We ran r2SCAN+rVV10 on Cs2SrCdBr6 in P-3m1 and found that its atomic volume is 37.0 Å^3/atom.
We ran r2SCAN+rVV10 on CsSbSe₂ in P2₁/c, no. 14 and found that its atomic volume is 35.2 Å^3/atom. Measurements on it find a volume of 35.65 Å³/atom (diffraction).
We ran PET-OMAD-S (machine-learned potential) on TaTiCN in P4/mmm, no. 123 and found that its atomic volume is 10.2 Å^3/atom.
We ran r²SCAN on Be₂TlF₅ in P4₁32, no. 213 and found that its atomic volume is 14.3 Å^3/atom. Experiment gives Be2TlF5 (P2/c) a volume of 14.79 Å³/atom (diffraction).
When PH₃F₅B in R3, no. 146 is calculated with HSE06+D3, the atomic volume is 11.3 Å^3/atom.
We ran r²SCAN on La₂NF in R3̄m, no. 166 and found that its atomic volume is 18.4 Å^3/atom.
When PdPtSi in I4̄m2, no. 119 is calculated with rSCAN, the atomic volume is 15.4 Å^3/atom.
We ran r²SCAN on CrB-type calcium monosilicide (+1.6% biaxial strain in the (001) plane) and found that its atomic volume is 24.3 Å^3/atom. Experiment gives unstrained CaSi (Cmcm) a volume of 24.22 Å³/atom (diffraction).
When zinc-blende ZnSe in F-43m (-1% biaxial strain in the (111) plane) is calculated with GGA-PBEsol, the atomic volume is 22.0 Å^3/atom. In experiments on unstrained ZnSe (F-43m), the volume is 22.76 Å³/atom (diffraction).
We ran r2SCAN+rVV10 on NaLiZn2P2 in Pmc21 and found that its atomic volume is 15.9 Å^3/atom.
When B2 ruthenium aluminide in Pm3̄m, no. 221 (+0.8% biaxial strain in the (001) plane) is calculated with GGA-PBEsol, the atomic volume is 13.3 Å^3/atom. In experiments on unstrained RuAl (Pm-3m), the volume is 13.39 Å³/atom (diffraction).
We ran GGA-PBE on FeNbAs in P6̄2m, no. 189 and found that its atomic volume is 14.3 Å^3/atom.
We ran r²SCAN on NiAs-type nickel bismuthide in P6₃/mmc, no. 194 and found that its atomic volume is 19.2 Å^3/atom.
When TiHfH₃ in Cmme, no. 67 is calculated with GGA-PBEsol, the atomic volume is 9.0 Å^3/atom.
When GaAlP₂ in P4̄m2, no. 115 is calculated with LDA, the atomic volume is 19.8 Å^3/atom.
When AlPtLu in Pnma, no. 62 is calculated with r²SCAN, the atomic volume is 18.7 Å^3/atom.
When Ru₃Pr₃I in R3̄m, no. 166 is calculated with r²SCAN, the atomic volume is 28.3 Å^3/atom.
When lead iodide in Pnma, no. 62 is calculated with r2SCAN+rVV10, the atomic volume is 38.2 Å^3/atom. In the lab, PbI2 (R-3m) shows a volume of 41.84 Å³/atom (diffraction).
We ran r²SCAN on Ni₂Re₃W₂Ta₂ in I4/mmm, no. 139 and found that its atomic volume is 14.7 Å^3/atom.
When niobium is calculated with GGA-PBEsol, the atomic volume is 17.5 Å^3/atom. In the lab, it shows a volume of 17.98 Å³/atom (diffraction).
When Sn₂NiBa in Cmcm, no. 63 is calculated with r²SCAN, the atomic volume is 26.2 Å^3/atom.
We ran GGA-PBEsol on TlPbErO3 in Pnma and found that its atomic volume is 17.5 Å^3/atom.
When TeIBr in P2₁/m, no. 11 is calculated with optB86b-vdW, the atomic volume is 34.9 Å^3/atom.
When α-lithium aluminate (at 4.5 GPa) is calculated with rSCAN, the atomic volume is 7.7 Å^3/atom. When LiAlO2 (P41212) at ambient pressure is measured, the volume is 10.43 Å³/atom (345 K, diffraction).
When Zn2CoSe3·8H2O in P21 is calculated with r2SCAN+rVV10, the atomic volume is 10.8 Å^3/atom.
We ran r2SCAN+U+rVV10 on CrNaCl₃ in I4/mcm, no. 140 and found that its atomic volume is 26.7 Å^3/atom.
We ran GGA-PBE on Au₃K₃P₂ in R3̄m, no. 166 and found that its atomic volume is 28.1 Å^3/atom.
We ran r²SCAN on NbTa₃N₆ in Cmm2, no. 35 and found that its atomic volume is 10.2 Å^3/atom.
When TaZrCuS₅ in P2₁/m, no. 11 is calculated with r2SCAN+rVV10, the atomic volume is 20.7 Å^3/atom.
When WSBr4 in I4 is calculated with r2SCAN+D4, the atomic volume is 31.5 Å^3/atom. When WSBr4 (P21/c) is measured, the volume is 29.21 Å³/atom (diffraction).
When Th₂CO₂ in P3̄m1, no. 164 is calculated with r²SCAN, the atomic volume is 16.7 Å^3/atom.
When α-tantalum is calculated with GGA-PBEsol, the atomic volume is 17.7 Å^3/atom. Experimentally, it has a volume of 18.01 Å³/atom (diffraction).